First-principles data

Cs3RbF4 (Pm-3m); LDA; volume per atom 23.6 Å³ per atom
orthorhombic Mg8RbSe8Br (Pmc2_1); r²SCAN; volume per atom 27.6 Å³ per atom
rock-salt RbI (Fm-3m), at 1 GPa; PBE; volume per atom 48.4 Å³ per atom [experiment: RbI (Fm-3m) at ambient pressure: volume 49.21 Å³/atom (diffraction)]
rock-salt CaS, biaxial ε∥ = -0.8%, (111) plane; r²SCAN; volume per atom 23.0 Å³ per atom [experiment: unstrained CaS (Fm-3m): volume 23.03 Å³/atom (diffraction)]